Reported measurements

## Gd4CdPd (F-43m, Z = 16, Guinier powder X-ray diffraction)
Experimental results
unit cell volume: 2640 Å³

## LiBr (rock-salt, Fm-3m, 8 atoms per cell, powder X-ray diffraction)
Experimental results
unit cell volume: 166.4 Å³

## Cu12Sb4S13 (tetrahedrite, I-43m, 58 atoms per cell)
Experimental results
unit cell volume: 1106 Å³

## TlCl (CsCl type (B2), Pm-3m, Z = 1)
Experimental results
unit cell volume: 56.76 Å³

## Sr2B2O5 (P21/c, 36 atoms per cell, diffraction)
Experimental results
unit cell volume: 488.9 Å³

## Na3Mg(CO3)2Cl (northupite, Fd-3, 208 atoms per cell)
Experimental results
unit cell volume: 2750 Å³

## H12C5BrNO (P21/m, 40 atoms per cell, 293 K, diffraction)
Experimental results
unit cell volume: 401.4 Å³

## C10H7Br2NO3S (P-1, Z = 2, 293 K, diffraction)
Experimental results
unit cell volume: 630.7 Å³

## KH6C2S2NO4 (P21/c, Z = 4, diffraction)
Experimental results
unit cell volume: 736.7 Å³

## BaCu2Se2 (Pnma, 20 atoms per cell, 295 K, powder XRD)
Experimental results
unit cell volume: 432.7 Å³

## Hg2Br2 (tetragonal, I4/mmm, Z = 2, single crystal)
Experimental results
unit cell volume: 240 Å³

## EuMnPF (P4/nmm, 8 atoms per cell, 293 K, diffraction)
Experimental results
unit cell volume: 145.3 Å³

## Yb2O2S (La2O3 type, P-3m1, 5 atoms per cell)
Experimental results
unit cell volume: 78.06 Å³

## KMgF3 (E2_1 (perovskite type), Pm-3m, Z = 1)
Experimental results
unit cell volume: 64.48 Å³

## PtHg4 (PtHg4 type, body-centered cubic, Im-3m, Z = 2)
Experimental results
unit cell volume: 236.1 Å³

## C5H8Br3InP (Pm, Z = 2, 120 K, diffraction)
Experimental results
unit cell volume: 588 Å³

## Sm2Zr2O7 (pyrochlore, Fd-3m, Z = 8)
Experimental results
unit cell volume: 1189 Å³

## Pt3Sn (cP4, Pm-3m, Z = 1)
Experimental results
unit cell volume: 63.52 Å³

## Cr2FeO4 (Fd-3m, 56 atoms per cell, diffraction)
Experimental results
unit cell volume: 587.7 Å³

## CoHC5O4 (C2/m, 44 atoms per cell, 150 K, diffraction)
Experimental results
unit cell volume: 440 Å³

## CsAgSe4 (P212121, Z = 4, diffraction)
Experimental results
unit cell volume: 739 Å³

## HfRuP (P-62m, Z = 3, powder X-ray diffraction)
Experimental results
unit cell volume: 133.7 Å³

## ZnC4O7N4H12 (P-1, Z = 2, 296 K, diffraction)
Experimental results
unit cell volume: 502.6 Å³

## Cu (Fm-3m, 4 atoms per cell)
Experimental results
unit cell volume: 46.66 Å³